## RbCaF3 (cubic perovskite, Pm-3m, Z = 1)
Measured results
conventional cell volume: 88.12 Å³

## Pd3Zr (D0_24, P63/mmc, Z = 4)
Measured results
conventional cell volume: 251.8 Å³

## TbAgGe (P-62m, 9 atoms per cell, diffraction)
Measured results
conventional cell volume: 181.1 Å³

## Sr4IrO6 (K4CdCl6 type, R-3c, hexagonal axes, Z = 6)
Measured results
conventional cell volume: 975.9 Å³

## Nb3Co3C (eta (filled Ti2Ni type), Fd-3m, 112 atoms per cell)
Measured results
conventional cell volume: 1574 Å³

## MnV2O4 (spinel, Fd-3m, Z = 8)
Measured results
conventional cell volume: 616.3 Å³

## CaFe4Al8 (ThMn12 type, I4/mmm, 26 atoms per cell, X-ray diffraction)
Measured results
conventional cell volume: 383 Å³

## NH11CdC9O6Cl2 (P-1, Z = 2, 300 K, diffraction)
Measured results
conventional cell volume: 686.4 Å³

## BN (h-BN, P63/mmc, 4 atoms per cell, 298 K, X-ray structural analysis)
Measured results
conventional cell volume: 36.16 Å³

## KLaO2 (α-NaFeO2 type, R-3m, hexagonal axes, 12 atoms per cell, X-ray powder diffraction)
Measured results
conventional cell volume: 221.8 Å³

## Ag4TeSO4 (P213, Z = 4, powder X-ray diffraction)
Measured results
conventional cell volume: 641.9 Å³

## CeRhIn5 (P4/mmm, Z = 1, single crystal, single-crystal X-ray diffraction)
Measured results
conventional cell volume: 163.3 Å³

## AgLuMo2O8 (alloy, I-4, Z = 2, powder XRD)
Measured results
conventional cell volume: 304.4 Å³

## TiS2 (C6, P-3m1, Z = 1, 298 K, Ti1+xS2, x near 0)
Measured results
conventional cell volume: 57.25 Å³

## Si (Si(IV), hexagonal hP4, P63/mmc, 4 atoms per cell, 293 K, metastable phase)
Measured results
conventional cell volume: 78.53 Å³

## BiVO4 (tetragonal scheelite type, I41/a, Z = 4)
Measured results
conventional cell volume: 310.5 Å³

## Al2Pt (Fm-3m, Z = 4, polycrystal, XRD)
Measured results
conventional cell volume: 207.8 Å³

## LiIn (NaTl type, Fd-3m, 16 atoms per cell, 300 K)
Measured results
conventional cell volume: 313.3 Å³

## ZrSiO4 (I41/amd, 24 atoms per cell, diffraction)
Measured results
conventional cell volume: 261.6 Å³

## GeN3F7 (Pbam, 44 atoms per cell, 273 K, diffraction)
Measured results
conventional cell volume: 798.4 Å³

## GaSb (zincblende, F-43m, 8 atoms per cell)
Measured results
conventional cell volume: 227.5 Å³

## EuGa2Se4 (Fddd, Z = 32, diffraction)
Measured results
conventional cell volume: 5864 Å³

## Nb3Al (A15, Pm-3n, Z = 2, filaments in reacted powder-metallurgy wire, probably off-stoichiometric or oxygen-containing, X-ray diffraction)
Measured results
conventional cell volume: 140.4 Å³

## EuB6 (Pm-3m, Z = 1, polycrystal)
Measured results
conventional cell volume: 72.98 Å³

## IrSn (NiAs type, P63/mmc, 4 atoms per cell)
Measured results
conventional cell volume: 76.27 Å³

## Zr (hcp, P63/mmc, 2 atoms per cell, 298 K)
Measured results
conventional cell volume: 46.38 Å³

## K2CuCl4(H2O)2 (P42/mnm, Z = 2, neutron diffraction)
Measured results
conventional cell volume: 443.6 Å³

## SiSnPd5 (P4/mmm, 7 atoms per cell, cell quoted from ICSD entry 649621)
Measured results
conventional cell volume: 108.6 Å³

## TiSiPt (Pnma, 12 atoms per cell, powder XRD)
Measured results
conventional cell volume: 176.7 Å³

## Bi5(AlCl4)3 (R-3c, hexagonal axes, Z = 6)
Measured results
conventional cell volume: 3667 Å³

## C8H5F2IN3O (P-1, Z = 2, 293 K, diffraction)
Measured results
conventional cell volume: 498.2 Å³

## PuNi2 (Cu2Mg type, Fd-3m, 24 atoms per cell, Ni-rich limit)
Measured results
conventional cell volume: 360.2 Å³